Calculated properties

orthorhombic La3PuO8 [Cmcm, orthorhombic]; r2SCAN meta-GGA; E above hull 0.0 meV atom⁻¹; cohesive energy 6.46 eV per atom; ρ 7.36 g/cc; ΔHf (incl. SOC) -3.370 eV per atom
tetragonal ordered Ba0.5Sr0.5CuSF [P4mm, tetragonal]; r2SCAN meta-GGA; E_form -2.3 eV per atom
tetragonal BaScSe2F [P4/mmm, tetragonal]; r²SCAN + spin-orbit coupling; conductivity-to-relaxation-time ratio (undoped, a direction, 600 K) 2.1e-05 ×10¹⁸ per Ω m s; conductivity-to-relaxation-time ratio (undoped, a direction, 900 K) 0.0026 ×10¹⁸ per Ω m s; intrinsic σ/τ along c at 600 K 2.6e-06 ×10¹⁸ per Ω m s; intrinsic σ/τ along c at 900 K 0.00032 ×10¹⁸ per Ω m s
XeF2(101) (I4/mmm) on top of BaTiO3(11-20) (R3m); r²SCAN+rVV10; work of separation 1.11 J/m2; shortest film–substrate distance 1.92 angstrom; interface dipole barrier 1.06 eV
orthorhombic strontium hafnate [Cmcm, orthorhombic], Sr-site Na (8-fold site), substitution level 1/8; DFT (PBEsol); substitution energy E_sub 4.8 eV
monoclinic HgN2F2 [C2/m, monoclinic]; r²SCAN+rVV10; minimum N–N interatomic distance 1.09 angstrom; closest Hg–F contact distance 2.31 angstrom
rock-salt BaO [Fm-3m], K on Ba's site; DD-RSH-CAM (remark: further charges may be stable); (0/−1) CTL above the VBM 1.26 eV; (0/−1) CTL below the CBM 3.32 eV
trigonal zinc indium selenide [P3m1, trigonal], 2D form, 2-layer slab; r²SCAN+D3(BJ); average nearest-neighbor distance 2.551 angstrom; vertical distance between the top and bottom atoms 23.08 angstrom; average layer spacing d_avg 13.09 angstrom
V4TiC5 [R-3m], at 3 GPa; HSE06 hybrid DFT; mean atomic volume 9 A^3/atom
orthorhombic Hf2B3 [Cmcm, orthorhombic], interstitial Al atom; r2SCAN meta-GGA (remark: with one B atom pushed out of its site, with the framework broken); binding energy of a single interstitial Al atom -4.77 eV
trigonal TaNbInC [P-3m1, trigonal]; MACE-MPA-0 (machine-learned potential); bulk modulus B 168 GPa
tetragonal Ti12IrIn3 [P4/mmm, tetragonal]; r2SCAN meta-GGA; mean atoms-in-molecules (AIM) basin volume for Ti 14.5 Å³; mean atoms-in-molecules (AIM) basin volume for Ir 28.0 Å³; mean atoms-in-molecules (AIM) basin volume for In 28.2 Å³
orthorhombic In2AlN3 [Cmc2_1, orthorhombic]; r2SCAN meta-GGA; ρ 6.08 g/cc; energy relative to the most stable decomposition products 12 meV atom⁻¹; cohesive energy 4.39 eV per atom
monoclinic Cu2Zn6Al [C2/m, monoclinic]; r2SCAN meta-GGA; 450 nm reflectance 70 %; 550 nm reflectance 66 %; 633 nm reflectance 70 %; 650 nm reflectance 70 %
trigonal BaInIrO6 [P312, trigonal]; r2SCAN meta-GGA; Ir 5d electron count per atom (filled states) 5.8; occupied Ir 5d band center relative to the Fermi level -5.57 eV; O 2p electron count per atom (filled states) 4.9; occupied O 2p band center relative to the Fermi level -2.75 eV
trigonal Al2NP [P3m1, trigonal]; PET-OMAD-S (machine-learned potential); lowest q = 0 optical phonon frequency ν_opt (minus sign if imaginary) 85.53 cm⁻¹
NbN(10-10) (P-6m2) on top of SrO(100) (Fm-3m); r²SCAN+rVV10 (remark: this method failed a lab check: work of separation); work of separation 0.606 J/m2
CuCrO4 [P-1]; r²SCAN+U; E_form -1.4 eV per atom
monoclinic nickel gallium sulfide [C2/m, monoclinic], -4.5% (001) biaxial strain, out-of-plane dimension fixed; rev-vdW-DF2; DOS within ~0.4 eV of EF 0.292 states/eV per atom; largest atomic spin magnetic moment 0.863 μ_B; energy relative to the unstrained structure 41.36 meV atom⁻¹; half-trace of the in-plane stress tensor (compression negative) -8.101 GPa
metacinnabar (mercury sulfide); CHGNet 0.3.0 (machine-learned potential); bulk modulus B 59 GPa; vs lab value: HgS (cinnabar, P3121): bulk modulus = 19.4 GPa (powder, compressibility data)
crystalline Ti3Zn/ZrO2 interface, interfacial oxygen 2 nm⁻²; r2SCAN meta-GGA (remark: a learned potential made the glass; this method failed its lab check); Φm,eff 3.601 eV
monoclinic Li2NpPuS4 [P2/m, monoclinic]; r2SCAN meta-GGA; S 3p electron count per atom (filled states) 4.7; mean energy of the filled sulfur 3p states measured from the valence band edge -3.53 eV
hexagonal GST124, (0001)-oriented surface, Te termination above Sb, from the bulk band edges; HSE06 hybrid DFT; surface IP 4.7 eV
tetragonal Ca2MgAu3Al4 [P-4m2, tetragonal]; r2SCAN meta-GGA; bulk modulus B 77 GPa
tetragonal BaBeAsH [P4/nmm, tetragonal]; HSE06 hybrid DFT; computed smallest direct gap 1.54 eV; computed Eg^SOC 1.40 eV; computed minimum direct band gap with spin-orbit coupling 1.42 eV
monoclinic LiTlHPO3 [C2, monoclinic], p-type conduction; HSE06 + spin-orbit coupling; maximum power factor per unit relaxation time (PF/τ) at 300 K 22 ×10¹⁰ W/(m K² s); maximum power factor per unit relaxation time (PF/τ) at 600 K 36 ×10¹⁰ W/(m K² s); maximum power factor per unit relaxation time (PF/τ) at 900 K 42 ×10¹⁰ W/(m K² s)
rhombohedral LiErS2 [R-3m, rhombohedral]; r2SCAN meta-GGA; electric field gradient Vzz at Li 0.02 ×10²¹ V/m²; EFG asymmetry parameter η at the Li site 0.00; absolute value of eQV_zz/h at the lithium nucleus 0.019 MHz; highest Li NQR frequency 0.010 MHz; electric field gradient Vzz at S -0.27 ×10²¹ V/m²; EFG asymmetry parameter η at the S site 0.00
triclinic RbZn2(HPO4)(PO4) [P-1, triclinic], Rb vacancy, in the growth environment that most promotes this defect; r²SCAN with HSE06 band edges (remark: further charges may be stable); E_form (EF at midgap) 0.33 eV
Ti3Sr/ZrO2 interface; r²SCAN with HSE06 band edges (remark: a learned potential made the glass; doubtful); ΦBp 4.43 eV
cubic Na6GeI8 [Fm-3m, cubic]; r²SCAN+rVV10; closest Ge–I contact distance 3.04 angstrom; closest Na–I contact distance 3.17 angstrom
orthorhombic Ca3SnH2 [Cmcm, orthorhombic]; r2SCAN meta-GGA; closest Ca–H contact distance 2.23 angstrom; closest Ca–Sn contact distance 3.31 angstrom
Nd2O2Te [I4/mmm], holes; HSE06 hybrid DFT; thermopower S with 1e+18 carriers/cm³ at 300 K 622 uV/K; thermopower S with 1e+19 carriers/cm³ at 300 K 425 uV/K; thermopower S with 1e+20 carriers/cm³ at 300 K 232 uV/K; thermopower S with 1e+21 carriers/cm³ at 300 K 69 uV/K